Simulation summary

Cd2Hg5S4Se3 [R3m]; Stillinger-Weber (force field); average volume per atom: 26 A^3/atom
B3 magnesium telluride; HSE06+D3; average volume per atom: 32 A^3/atom [lab value: MgTe (P63mc): volume 33.00 Å³/atom (diffraction)]
InGaCdO4 [R3m]; PBEsol; average volume per atom: 13 A^3/atom
C13H10N4Te5 [C2], -1.5% equibiaxial strain in (010); HSE06+D3; average volume per atom: 15 A^3/atom
In3Ga8Sn3 [Immm]; r2SCAN; average volume per atom: 22 A^3/atom
Mn5Fe2Co7 [P4/mmm]; PBEsol; average volume per atom: 11 A^3/atom
Ga0.369Al0.631P [F-43m], randomly substituted solid solution; r2SCAN; average volume per atom: 20 A^3/atom
Hf3O5(O2) [Immm]; r2SCAN+rVV10; average volume per atom: 11 A^3/atom
HgIn4Sb4S [R3m]; SOGGA; average volume per atom: 33 A^3/atom
Cd2UTcO8 [Cmmm]; r2SCAN; average volume per atom: 13 A^3/atom
Ce3AmZr4O14 [R-3m]; r2SCAN+U; average volume per atom: 14 A^3/atom
Sr3Rh7Zn2 [R-3m]; r2SCAN; average volume per atom: 18 A^3/atom
YSnSbO6 [P-31m]; r2SCAN; average volume per atom: 13 A^3/atom
Hf4PdCu [P4/mmm]; r2SCAN; average volume per atom: 19 A^3/atom
Ti2Al0.25Ga0.75C [P63/mmc], random alloy; r2SCAN; average volume per atom: 14 A^3/atom
GaHTe [Cm]; r2SCAN+rVV10; average volume per atom: 26 A^3/atom